First-principles data

[DFT (r2SCAN)] MgMnPdAu [F-43m, no. 216]: normalized volume derivative of the magnetic moment, (V/M)(dM/dV) = 0.27, inverse volume compressibility = 114 GPa
[DFT (PBEsol)] TiPdCu [I4mm]: minimum optical phonon frequency ω_min at the Γ point (imaginary modes negative) = 168.5 cm^-1
[r²SCAN+rVV10] HgSn2Bi2 [C2/m, no. 12], 119Sn Mössbauer spectrum: Sn Mössbauer isomer shift with respect to CaSnO3 or SnO2 = 2.60 mm/s, Sn quadrupole splitting = 0.50 mm/s, EFG Vzz (Sn) = -5.99 ×10²¹ V/m², electric field gradient asymmetry η at the tin nucleus = 0.07
[DFT (PBEsol)] ZnTa2O6 [P42/mnm, no. 136] (remark: without LO-TO splitting): highest Γ-point phonon frequency = 874 cm^-1
[the RPA on formation and cohesion (on r²SCAN's orbitals)] Ba2TeCl2 [Pnma]: ACFDT-RPA formation energy = -2.46 eV per atom, RPA cohesive energy = 4.09 eV per atom
[r²SCAN with spin–orbit coupling] ordered Hg0.5Cd0.5S [Pmn21, no. 31] (remark: The undoped crystal's own electrons and holes change the coefficient by 10 μV/K or more up to 10¹⁸ per cm³ at 600 K and up to 10¹⁹ at 900 K, and the second set's often at heavier doping and lower temperature too. Those values, of which some even have their sign reversed, hang on the gap, and on giving electrons and holes the same relaxation time. r2SCAN usually makes a gap too narrow. HSE06 gives these bands a gap of 1.25 eV): Seebeck coefficient along a at zero doping and T = 600 K = -410 uV/K, Seebeck coefficient along a at zero doping and T = 900 K = -272 uV/K, Sb (undoped, 600 K) = -452 uV/K, Sb (undoped, 900 K) = -300 uV/K, undoped thermopower at 600 K with ∇T along c = -461 uV/K, undoped thermopower at 900 K with ∇T along c = -295 uV/K
[DFT (r2SCAN)] Rb2GeS3 [C2/m, no. 12]: cell volume per atom = 31 Å^3/atom; vs experimental value: volume 30.40 Å³/atom (296 K, diffraction)
[r²SCAN+rVV10] Fm-3m Pd(110) on I-42d CdSnP2(110): shortest distance across the interface = 2.18 Å, interface dipole = -0.0520 eV